Simulation summary

Formula  Symmetry  System  Functional  Remark  Result  experiment
Ba2Bi2O5  Pbam  -  DFT (r2SCAN)  without LO-TO splitting  highest phonon wavenumber at q = 0 (without LO–TO splitting) 588 cm⁻¹  -
copper scandium sulfide (CuScS2)  P3m1  -  vdW-DF3-opt2  -  magnetic moment 0.0 μB/atom  -
ε-Ag3Sn  Pmmn  (100) surface, 7.2 Å film  r2SCAN+rVV10  -  work function φ 4.5 eV  -
Sc2Pt3Si2  Pbam  -  DFT (PBEsol)  -  ΔHf -1.2 eV/atom  -
HT-LiCoO2  -  biaxial ε∥ = -2%, (10-10) plane  DFT (PBEsol)  without LO-TO splitting  highest phonon wavenumber at q = 0 (without LO–TO splitting) 602 cm⁻¹  unstrained LiCoO2 (rhombohedral layered, R-3m): highest zone-centre phonon 595 cm⁻¹ (Raman spectroscopy)
α-ZrNBr  -  -  the Bethe-Salpeter equation (on r2SCAN's bands)  -  Eb^BSE (lowest singlet exciton) 0.298 eV; E(first bright exciton) − E(S1) 0.000 meV; total oscillator strength of the first bright excitonic transition 0.53 per nm³  -
Mn2PdSn  F-43m  -  DFT (PBE)  -  maximum magnetic moment on an individual atom 3.66 μB; magnetization 0.08 T; magnitude of the spin polarization at the Fermi level 7 %; energy of the lowest non-ferromagnetic order relative to the ferromagnetic state -250 meV per magnetic atom  -
ZrB6O9Te2  P321  -  r2SCAN+rVV10  -  density ρ 3.64 g cm⁻³; energy relative to competing phases 82 meV atom⁻¹; cohesive energy (E_coh) 6.40 eV/atom  -
lanthanum yttrium oxide (La5YO9)  Cm  biaxial ε∥ = -3.6%, (010) plane  HSE06@PBE  -  computed VBM–CBM gap 5.5 eV  -
Pt  Fm-3m  at 1.5 GPa  MEAM (force field)  -  mean atomic volume 15 Å³ per atom  Pt (Fm-3m) at ambient pressure: volume 15.08 Å³/atom (diffraction)
magnesium zinc oxide (MgZn2O3)  I-4m2  under biaxial strain of +2% in the (100) plane, other dimensions fixed  DFT (LDA)  -  computed minimum direct band gap 1.220 eV  MgZn2O3 (alloy, P63mc): band gap 3.99 eV (film, optical transmission)
strontium lanthanum nickel phosphide (SrLaNi4P4)  P4/nmm  -  DFT (PBEsol)  -  PBEsol orientation-averaged coefficient of linear thermal expansion α at 300 K in the full quasiharmonic approximation 26.4 ppm/K; degree of compensation of positive thermal expansion by NTE modes at T = 300 K, calculated with PBEsol 0.0 %; B(0 K)·[αV(300 K)/3]² calculated with PBEsol 37.2 J/(m³ K²)  -
Eu-Pd-Pt compound EuPdPt  Cmcm  -  DFT (r2SCAN)  -  density ρ 12.89 g cm⁻³; cohesive energy (E_coh) 4.87 eV/atom; density of states at the Fermi energy 0.73 per eV per atom  -
calcium indium nitride (CaInN)  P63mc  -  r2SCAN+rVV10  -  mean atomic volume 18 Å³ per atom  -
NaAs4O6I  P6/mmm  -  r2SCAN+rVV10  -  magnetic moment 0.0 μB/atom  -
Pb2OFCl  Cmme  -  DFT (PBE)  -  longest O–X distance (X = first-shell neighbor) 2.341 Å  -